DFT results

| Crystal | Symmetry | Case | Functional | Remark | Result | experiment |
|---|---|---|---|---|---|---|
| alpha-BiI | - | - | hybrid DFT (HSE06) | - | calculated smallest valence-to-conduction band separation at the same k-point 1.17 eV; calculated fundamental gap including spin–orbit effects 0.00 eV | band gap = 0.17 eV (roughly, a direct gap, at 80 K, by angle-resolved photoemission, on a single crystal) |
| LiTa3O8 | C2/c | (22-1) surface, ending in O over O, 2 O, O, O and LiTa3, from the bulk band edges | hybrid DFT (HSE06) | - | surface electron affinity χ 3.81 eV | - |
| NbAg2Cu | P4/mmm | - | DFT (LDA) | doubtful: a missing or small moment may come from starting with too little spin, or none | mean density of states in a window of roughly ±0.2 eV centred on EF 2.065 states/eV per atom; average Fermi velocity 1.639 10⁵ m/s | - |
| Li2CdSiO4 | Pnma | evaluated at temperature T = 600 K | DFT (r2SCAN) | - | median mean free path of heat carriers 23 nm; κ-weighted median phonon speed 2.5 km/s; τ_median of heat-conducting phonons 9.6 ps | - |
| InAlS3 | Cmc21 | - | r2SCAN+rVV10 and r2SCAN | - | frequency of the most intense IR-active phonon 474 1/cm; integrated molar absorption coefficient of the strongest IR band 548 km/mol; total infrared absorption intensity 2152 km/mol; highest polar longitudinal optical phonon frequency 524 1/cm | - |
| Ag5GaBr8 | I-4m2 | - | r2SCAN+rVV10 shifted to the HSE06 gap | - | direct-transition absorption onset at α = 1 × 10⁴ cm⁻¹ 3.03 eV; calculated absorption onset relative to the band gap 0.21 eV; direct-transition absorption onset at α = 10 × 10⁴ cm⁻¹ 4.10 eV; α at 589 nm (direct transitions only) 0.00 per μm; ideal solar conversion efficiency of a 0.5 micron thick PV cell without phonon-assisted absorption 3.8 % | - |
| La2Hf2O7 glass | - | missing O atom, mean of the individual site values | hybrid DFT (HSE06) | this method failed its lab check; a learned potential made the glass | (+/2+) defect level above the top of the valence band 3.77 eV; (+/2+) defect level below the bottom of the conduction band 1.57 eV; (0/+) defect level above the top of the valence band 4.09 eV; (0/+) defect level below the bottom of the conduction band 1.24 eV; (-/0) defect level above the top of the valence band 4.60 eV; (-/0) defect level below the bottom of the conduction band 0.73 eV | - |
| CuInGeSe4 | I-4 | electron carriers | r2SCAN + SOC | - | Seebeck coefficient at 600 K and a carrier concentration of 1e+18 cm⁻³ -367 μV/K; Seebeck coefficient at 600 K and a carrier concentration of 1e+19 cm⁻³ -187 μV/K; Seebeck coefficient at 600 K and a carrier concentration of 1e+20 cm⁻³ -100 μV/K; Seebeck coefficient at 600 K and a carrier concentration of 1e+21 cm⁻³ -73 μV/K | - |
| Ce-V compound CeV2 | P6/mmm | fixed LuV2 cell | DFT-PBEsol | doubtful: the cells may be in different spin or electronic states, so their differences needn't come from the stated change | elastic constant C11 77.08 GPa; elastic constant C12 147.1 GPa; elastic constant C13 149.2 GPa; elastic constant C33 4.67 GPa; elastic constant C44 -58.91 GPa | - |
| Heusler Ni2NbGa | Fm-3m | - | revPBE | - | heat of formation -0.34 eV per atom | - |
| PdIr2O6 | P321 | - | DFT (r2SCAN) | - | mean Bader basin volume V_Bader of Pd 10.8 Å^3; mean Bader basin volume V_Bader of Ir 11.9 Å^3; mean Bader basin volume V_Bader of O 9.9 Å^3 | - |
| SiC | P3m1 | +2% axial strain in the [1-100] direction | DFT (LDA) | - | average volume per atom 10.3 Å³/atom | unstrained SiC (R3m): volume = 10.33 Å³/atom (diffraction) |
| Rb2Pa2O5F2 | I4/mmm | - | DFT (r2SCAN) | - | me* (∥ ab) 9.9 m_0 | - |
| yttrium molybdenum oxide (YMoO3) | Pnma | evaluated at temperature T = 300 K | r2SCAN+U | - | κL,a 2.1 W/m·K; lattice contribution to the b-axis thermal conductivity 2.0 W/m·K; κL,c 1.7 W/m·K | - |
| Li-Au-Ga compound Li3AuGa2 | I41/amd | - | DFT (r2SCAN) | - | N(EF) with SOC 0.24 per eV per atom | - |
| sodium tungsten oxide (Na4WO5) | P-1 | - | DFT (r2SCAN) | - | ratio of bulk to shear moduli (K/G) 1.45; longitudinal acoustic velocity 5.19 km/s; speed of sound (transverse waves) 3.11 km/s; average elastic wave velocity vm 3.44 km/s; T_Debye 449 K; minimum lattice thermal conductivity κ_min 1.2 W/m·K | - |
| BiO2F | P4/mmm | - | DFT (r2SCAN) | - | Fermi velocity (RMS average) 5.80 10⁵ m/s; Drude plasma frequency for E ∥ a 3.85 eV; intraband plasma frequency for b-axis polarisation 3.85 eV; intraband plasma frequency for c-axis polarisation 1.57 eV | - |
| barium tungsten oxide (BaW4O12) | Im-3m | - | r2SCAN+U | - | reflectance at 450 nm 10 %; reflectance at 550 nm 2 %; reflectance at 633 nm 22 %; reflectance at 650 nm 46 % | - |
| lithium iron fluoride (Li2FeF6) | P42/mnm | - | hybrid DFT (HSE06) | - | calculated VBM–CBM gap 2.52 eV | - |
| In7As3Sb4 | Cm | neutral In-on-As antisite (site 2 of 3), 42-atom cell, from the pure elements | MACE-MPA-0 (machine-learned potential) | - | formation energy E_f 1.08 eV | - |
| thulium protactinium sulfide (TmPaS4) | P2/m | - | r2SCAN+rVV10 | - | intralayer electron effective mass 4.2 m_0; me* (DOS) 10 m_0; effective density of states in the conduction band at room temperature 8.2e+20 cm^-3; energy of the next conduction band above the lowest one 0.00 eV; effective hole mass 1.0 m_0; mh* (∥ layers) 0.87 m_0 | - |
| LaAgSe2 | Cc | - | r2SCAN + SOC | - | spin-orbit-induced spin splitting in the valence band 0.00 meV; linear spin-splitting coefficient for holes 0.06 eV Å; spin splitting of the conduction band 0.00 meV; spin-splitting parameter α of the conduction band 0.10 eV Å | - |
| Li5NiSi2O8 | C2 | - | r2SCAN+U shifted to the HSE06 gap | - | calculated absorption onset relative to the band gap 0.07 eV; direct-transition absorption onset at α = 10 × 10⁴ cm⁻¹ 2.81 eV; α at 589 nm (direct transitions only) 0.00 per μm; ideal solar conversion efficiency of a 0.5 micron thick PV cell without phonon-assisted absorption 8.8 % | - |
| Sr6NiAu2 | R-3 | - | DFT (r2SCAN) | - | Ni magnetic moment 0.15 Bohr magnetons | - |